Task: estimate the RPBE result for Bi2Ge3O9 (space group P63/m, hexagonal).
Answer: a-axis lattice constant 7.276 Å and c 10.460 Å
Experiment gives Bi2Ge3O9 (P63/m) a = 7.006, c = 9.786 Å (diffraction).

Q: What does DFT-r2SCAN give for Sc2MoC3 (space group Pbam, orthorhombic)?
A: The imaginary dielectric function ε2 (interband only) at 3 eV is 11 and the imaginary dielectric function ε2 (interband only) at 5 eV is 9.5.

Q: What does DFT-HSE06 give for Na5InCl6 (space group C2/m, monoclinic)?
A: The calculated minimum direct energy gap is 4.22 eV and the calculated energy gap including spin-orbit interaction is 4.20 eV.

Q: What does N12 give for KRb2Cu3AsP (space group R3m, rhombohedral)?
A: The V/N is 25.3 Å³/atom.

Task: estimate the CHGNet 0.3.0 (machine-learned potential) result for an atomically thin sheet of Sb4SSeTe4 (uniaxial Δa/a0 = +2%, with a the shortest lattice vector).
Answer: strain energy 0.407 meV atom⁻¹ and uniaxial stress (tension positive) 0.203 N/m

Task: estimate the r2SCAN+rVV10 result for Tl2PdAs4Se8 (space group Cm).
Answer: incompressibility 24 GPa

Task: estimate the r2SCAN+rVV10 result for chalcopyrite CuGaS2 (space group I-42d).
Answer: theoretical density 4.46 g cm⁻³, energy relative to competing phases -67 meV atom⁻¹ and crystal binding energy relative to isolated atoms 4.04 eV per atom
Experiment gives it a density of 4.35 g/cm³ (gallite, calculated from X-ray cell).

Q: What does r2SCAN+rVV10 give for the orthorhombic SrSnO3(001)/orthorhombic BaZnF4(010) interface?
A: The work of separation per unit area is 1.04 J/m^2, the shortest interfacial contact distance is 2.41 Å and the interface dipole is 0.11 eV.

Task: estimate the r2SCAN+rVV10 result for a (0001)-oriented surface of PbO2 (space group P-3m1, trigonal).
Answer: E_surf 0.19 J/m^2

Q: What does DFT-r2SCAN give for the ScNi2/GaP(100) contact?
A: The specific interface energy γi is 0.01 J/m^2.

Q: What does DFT-HSE06 give for LaTiNi2Ge2 (space group P-3m1, trigonal)?
A: The calculated bandgap is 0.00 eV.

Task: estimate the r2SCAN + SOC result for hole carriers in Al2GeO (space group I-42d, tetragonal) (remark: The undoped crystal's own electrons and holes change the coefficient by 10 μV/K or more up to 10²⁰ per cm³ at 300 K, up to 10²¹ at 600 K and up to 10²¹ at 900 K, and the second set's often at heavier doping and lower temperature too. Those values hang on the overlap, and on giving electrons and holes the same relaxation time. r2SCAN can close a real gap. HSE06 gives these bands no gap).
Answer: Seebeck coefficient at 900 K and a carrier concentration of 1e+18 cm⁻³ 18 μV K⁻¹, Seebeck coefficient at 900 K and a carrier concentration of 1e+19 cm⁻³ 19 μV K⁻¹, Seebeck coefficient at 900 K and a carrier concentration of 1e+20 cm⁻³ 26 μV K⁻¹ and Seebeck coefficient at 900 K and a carrier concentration of 1e+21 cm⁻³ 55 μV K⁻¹

Task: estimate the DFT-r2SCAN result for Ba2ZnN2 (space group I4/mmm).
Answer: static dielectric constant ε0 28.6

Q: What does DFT-r2SCAN give for Ca2Pt4AgSb3 (space group P-4m2, tetragonal)?
A: The closest Pt–Sb contact distance is 2.53 Å, the closest Pt–Ag contact distance is 2.68 Å and the closest Ca–Pt contact distance is 3.43 Å.

Q: What does rVV10 give for HfVSe3Te (space group P3m1, trigonal)?
A: The theoretical density is 6.693 g cm⁻³, the average nearest-neighbor distance is 2.661 Å, the a-axis lattice constant is 3.703 Å, the c is 12.41 Å and the average distance from the V site to its 6 nearest neighbors is 2.580 Å.

Q: What does DFT-r2SCAN give for Ti2Pd4Au3 (space group C2/m, monoclinic)?
A: The ρ × λ (worst axis) is 24.3 ×10⁻¹⁶ Ω m².

Task: estimate the DFT-r2SCAN result for MgTa2Ir3 (space group P4/mmm, tetragonal).
Answer: elastic stiffness constant C11 316 GPa, elastic stiffness constant C12 175 GPa, elastic stiffness constant C13 149 GPa, elastic stiffness constant C33 284 GPa, elastic stiffness constant C44 120 GPa and elastic stiffness constant C66 83.8 GPa

Task: estimate the r2SCAN+rVV10 result for Ba2AgAs (space group Fm-3m).
Answer: energy above the convex hull 79 meV atom⁻¹, crystal binding energy relative to isolated atoms 3.54 eV per atom and theoretical density 6.00 g cm⁻³

Task: estimate the DFT-r2SCAN result for the (100) surface of BaAs2P (space group C2/m).
Answer: electron work function 4.19 eV

Q: What does DFT-r2SCAN give for LaTa3O9 (space group P21/m, monoclinic)?
A: The energy above the convex hull is 0.0 meV atom⁻¹, the crystal binding energy relative to isolated atoms is 7.42 eV per atom, the theoretical density is 8.01 g cm⁻³ and the ΔHf (incl. SOC) is -3.312 eV per atom.

Task: estimate the DFT-r2SCAN result for Ti2GeSi (space group P21/m).
Answer: elastic stiffness constant C46 5.8 GPa

Q: What does r2SCAN with HSE06 band edges give for Cl on O's site in Ca2(Se2O5)(SeO3) (space group P-1) (site 2i at 0.25 0.07 0.96, in the growth that favours it most)?
A: The formation energy (charge +1, Fermi level at VBM) is -0.32 eV, the formation energy (charge 0, Fermi level at VBM) is 2.04 eV and the formation energy (charge -1, Fermi level at VBM) is 5.04 eV.

Task: estimate the r2SCAN with HSE06 band edges result for Zr at the Lu position in monoclinic fergusonite LuNbO4 (growth conditions giving the lowest defect formation energy) (remark: further charges may be stable).
Answer: defect formation energy E^f for a mid-gap Fermi level -1.21 eV

Task: estimate the r2SCAN + SOC result for Ti4VCo5 (space group P4/mmm, tetragonal).
Answer: MAE per unit volume -0.095 MJ/m³, anisotropy energy E_ani -0.013 meV per magnetic atom and spin magnetisation 0.50 T

Q: What does r2SCAN+rVV10 and r2SCAN give for C12H6Li2O4 (space group P21/c)?
A: The electron polaron coupling constant α is 2.48, the e⁻ polaron binding energy is 176 meV, the dimensionless Fröhlich hole–phonon coupling constant is 2.93 and the polaronic binding energy of a hole is 213 meV.

Task: estimate the HSE06 + SOC result for electrons in LiBaP (space group P63/mmc).
Answer: maximum power factor divided by relaxation time at 300 K 15 ×10¹⁰ W/(m K² s), maximum power factor divided by relaxation time at 600 K 42 ×10¹⁰ W/(m K² s) and maximum power factor divided by relaxation time at 900 K 74 ×10¹⁰ W/(m K² s)

Task: estimate the DFT-r2SCAN result for La4Ni2InB6 (space group R-3m).
Answer: elastic stiffness constant C11 232 GPa, elastic stiffness constant C12 31.0 GPa, elastic stiffness constant C13 35.1 GPa, elastic stiffness constant C33 143 GPa, elastic stiffness constant C44 52.2 GPa and elastic stiffness constant C14 -2.1 GPa

Q: What does r2SCAN+U give for Pb2CoWO6 (space group C2/m, monoclinic)?
A: The ΔHf is -1.71 eV per atom.

Q: What does optPBE-vdW give for PbSn2Se3 (space group Immm) (+0.75% biaxial strain in the (001) plane)?
A: The strain energy is 0.789 meV atom⁻¹ and the avg. in-plane stress (+ = tension) is 0.577 GPa.

Q: What does DFT-r2SCAN give for Mo2Ni6P3 (space group Pmmn, orthorhombic)?
A: The real permittivity ε′ at 633 nm is 1.6 and the Im(ε) at 633 nm is 23.

Q: What does DFT-r2SCAN give for RbSr2NpO6 (space group P21/c, monoclinic)?
A: The hole effective mass along the b axis is 3.5 m_e, the hole effective mass at 5° from the normal to the ab plane is 4.9 m_e and the mh* (5° from a) is 9.9 m_e.

Q: What does r2SCAN+rVV10 shifted to the HSE06 gap give for RbCrP2Se3S4 (space group C2, monoclinic)?
A: The absorption threshold for vertical transitions at α = 1 μm⁻¹ is 2.90 eV, the calculated absorption edge offset above Eg is 0.01 eV, the absorption threshold for vertical transitions at α = 10 μm⁻¹ is 3.23 eV, the absorption coefficient at 589 nm from direct transitions is 0.00 per μm and the theoretical maximum power conversion efficiency of a 0.5 μm thick solar cell from direct absorption is 5.7 %.